crystal; space group; theory; calculated direct gap Eg^dir [eV]; experiment
CuCoF5; Immm, #71; DFT-HSE06; 2.69; -
EuBiV2O8; I-4m2, #119; DFT-HSE06; 2.84; EuBiV2O8 (alloy, I41/amd): band gap = 2.64 eV (diffuse reflectance)